[r2SCAN meta-GGA] intermetallic Pt3Cu4 (space group R-3m): magnetic moment = 0.00 μB/atom
[r2SCAN meta-GGA] yttrium tantalum silicide (YTaSi) (space group P4/nmm): states at the Fermi level = 0.33 per eV per atom
[r2SCAN meta-GGA] CdGeAsP (space group Cc), at 600 K: lattice thermal conductivity = 3.8 W/(m K), isotopically pure lattice thermal conductivity = 3.8 W/(m K), lattice thermal conductivity in 100 nm grains = 1.9 W/(m K), lattice thermal diffusivity = 2.2 mm²/s, isochoric heat capacity = 1.70 MJ/(m³ K), heat capacity weighted anharmonic linewidth percent of frequency = 2.4
[r2SCAN meta-GGA] copper tantalum selenide (CuTaSe2) (space group P6_3mc): density = 8.95 g/cm³, energy above competing phases = 111 meV/atom, cohesive energy = 4.82 eV/atom
[r²SCAN+rVV10] Pm-3m TiRu(100) on Pca21 HfO2(100): shortest distance across = 1.88 Å, interface dipole = -0.48 eV
[HSE12] intermetallic Y2Au2Bi(1 0 0) (space group P4/mbm), 7.9 Å film (remark: doubtful: it includes the strain energy of another functional's geometry): surface energy = 1.07 J/m2
[r2SCAN meta-GGA] intermetallic ScZr4Cu (space group P4/mmm): density = 6.07 g/cm³
[r²SCAN+rVV10] pyrite FeS2: isotropic shear modulus = 149 GPa, isotropic Young's modulus = 342 GPa, isotropic Poisson's ratio = 0.148, elastic constant C11 = 422 GPa, elastic constant C12 = 31.8 GPa, elastic constant C13 = 31.8 GPa [experimental value: shear modulus = 125.7 GPa (pyrite, 298 K, isotropic average), Young's modulus = 299.9 GPa (pyrite), Poisson's ratio = 0.16 (pyrite), C11 = 366 GPa (pyrite), C12 = 31 GPa (single crystal, 300 K)]